CsCl-type TiRu, under 1.5 GPa by PET-OMat-S (machine-learned potential) → cell volume per atom 14.5 Å³/atom; vs lab value: TiRu (Pm-3m) at ambient pressure: volume = 14.42 Å³/atom (diffraction)
monoclinic PbBi₂TiO₆ (space group P2₁) by r²SCAN → cell volume per atom 16.3 Å³/atom
rhombohedral TmPt₂Al (space group R3̄m) by GGA-PBE → cell volume per atom 17.8 Å³/atom
CaO, under 12 GPa by LDA → cell volume per atom 12.1 Å³/atom; vs lab value: CaO (Fm-3m) at ambient pressure: volume = 13.95 Å³/atom (298 K, diffraction)
hexagonal IrB (space group P6̄m2) by r²SCAN → cell volume per atom 10.8 Å³/atom
trigonal Ca₄AlAsS₄ (space group P3m1) by r²SCAN → cell volume per atom 23.2 Å³/atom
cubic ScTaOs₂ (space group Fm3̄m) by GGA-PBEsol → cell volume per atom 15.8 Å³/atom
AgAl4 (space group I4/mmm) by r²SCAN → cell volume per atom 16.2 Å³/atom
trigonal BaNb₆S₈ (space group P3̄) by r²SCAN+rVV10 → cell volume per atom 18.3 Å³/atom
tetragonal Pb₃O₂S (space group I4/mmm) by r²SCAN → cell volume per atom 31.2 Å³/atom
FeRh8 (space group I4/mmm) by r²SCAN → cell volume per atom 13.6 Å³/atom
monoclinic AgAuH₂S₂ (space group P2/c) by r²SCAN+D4 → cell volume per atom 18.3 Å³/atom